{"compound": "O₅SSb", "space_group": "P-1", "method": "DFT (r2SCAN)", "position of the strongest infrared absorption band [cm⁻¹]": 1146, "maximum IR mode intensity [km/mol]": 1631, "ΣI_IR [km/mol]": 7292, "highest polar LO phonon frequency [cm⁻¹]": 1262}
{"compound": "F-43m BP(110) deposited on P-4m2 CdZnTe₂(100) [zincblende (110)]", "method": "r2SCAN+rVV10 with HSE06 band edges", "VBO (BP − CdZnTe₂) [eV]": 0.246, "CBO (BP − CdZnTe₂) [eV]": 0.667}
{"compound": "Na2Sc2TiSe6", "space_group": "C2/m", "method": "DFT (r2SCAN)", "energy above hull (E_hull) [meV/atom]": 26, "crystal binding energy relative to isolated atoms [eV atom⁻¹]": 4.40, "mass per unit volume [g/cm3]": 4.13}
{"compound": "1T-PdSe₂", "method": "DFT (r2SCAN)", "atomic volume [A^3/atom]": 20.5, "experiment": "PdSe2 (Pbca): volume 21.20 Å³/atom (diffraction)"}
{"compound": "CeF₂S₂Y", "space_group": "P4mm", "method": "hybrid DFT (HSE06)", "computed minimum vertical gap between the valence and conduction bands [eV]": 1.81}
{"compound": "GaSc₄Te₃", "space_group": "P2/c", "method": "DFT (r2SCAN)", "shortest Sc–Ga bond length [angstrom]": 2.68, "shortest Sc–Te bond length [angstrom]": 2.90}
{"compound": "O₃Ti₂", "space_group": "C2/m", "method": "r2SCAN+U", "atomic volume [A^3/atom]": 9.8, "experiment": "O3Ti2 (R-3c): volume 10.44 Å³/atom (diffraction)"}
{"compound": "AsPt₅Sc", "space_group": "P4/mmm", "method": "DFT (PBEsol)", "E_f [eV atom⁻¹]": -0.76}
{"compound": "Bi₃InMo₂O₁₂", "space_group": "C2/c", "system": "Sn at the Bi position, site 4e, (x, y, z) = (0, 0.16, 0.25), μ limit with the lowest defect E_form", "method": "r2SCAN with HSE06 band edges", "formation energy (charge +1, Fermi level at VBM) [eV]": -0.20, "formation energy (charge 0, Fermi level at VBM) [eV]": 1.67, "formation energy (charge -1, Fermi level at VBM) [eV]": 3.61}
{"compound": "film of P4/nmm PrSF(001) on Fd-3m C(100)", "method": "r2SCAN+rVV10", "minimum atom–atom distance between film and substrate [angstrom]": 1.77}
{"compound": "monoclinic HfO₂", "space_group": "P2₁/c", "system": "complex of an interstitial Li atom and S at the O position", "method": "hybrid DFT (HSE06)", "remark": "S_O–Li_i(+7) may not be converged; the host may rearrange around S_O–Li_i(+7); a level of S_O–Li_i may be missing; shallow levels aren't counted", "highest stable q [e]": 7}
{"compound": "moissanite-6H (CSi)", "system": "(10-10) slab, outermost layer half a plane of CSi, subsurface CSi, from the bulk band edges", "method": "hybrid DFT (HSE06)", "E_vac − E_CBM [eV]": 3.25, "experiment": "CSi (6H, P63mc): surface electron affinity 3.45 eV"}